Calculated properties

Compound; Symmetry; Case; Method; Remark; Result; measured
monoclinic bismuth telluride; C2/m, No. 12; -; r²SCAN+D4; -; volume per atom 35.2 Å^3/atom; Bi2Te3 (R-3m): volume 33.95 Å³/atom (diffraction)
rhombohedral CaC4; R-3m, No. 166; -; r²SCAN+rVV10; -; enthalpy of formation -0.07 eV/atom; -
orthorhombic Cs2Po; Pnma, No. 62; -; r²SCAN+rVV10; -; "ρ 5.16 g/cc; ΔE vs. competing phases -132 meV per atom; cohesive energy per atom 2.47 eV/atom"; -
ilmenite-type cadmium metastannate; -; -; PBEsol; -; enthalpy of formation -1.50 eV/atom; -
cubic LiMnSb; F-43m, No. 216; -; r²SCAN+rVV10; -; "ρ 4.77 g/cc; ΔE vs. competing phases 174 meV per atom; cohesive energy per atom 2.95 eV/atom"; -
α-GeSe; Pnma; sheet, 4 layers; rev-vdW-DF2; doubtful; cleavage energy 0.45 J/m2; -
tetragonal Na2PdH4; I4/mmm, No. 139; -; r2SCAN; -; "ρ 2.87 g/cc; cohesive energy per atom 2.54 eV/atom"; -
rhombohedral Na3Pt10Si5; R32, No. 155; -; r2SCAN; -; net magnetization 0.00 μB per atom; -
orthorhombic Cd2SeS; Pmc2_1, No. 26; -; r2SCAN; -; "ρ 5.15 g/cc; ΔE vs. competing phases 4 meV per atom; cohesive energy per atom 2.69 eV/atom"; -
rhombohedral Mn4As2Te; R-3m, No. 166; -; HSE06; -; "computed minimum direct band gap 2.03 eV; ρ 5.57 g/cc"; -
hexagonal strontium oxide; P6_3/mmc, No. 194; -; optB86b-vdW; -; net magnetization 0.00 μB per atom; -
zincblende lithium iodide; F-43m, No. 216; -; PBEsol; -; "ρ 3.501 g/cc; mean nearest-neighbour distance 2.742 angstrom; unit-cell parameter a 6.332 angstrom; minimum distance from Li to any other atom 2.742 angstrom"; LiI (B1, Fm-3m): density 4.06 g/cm³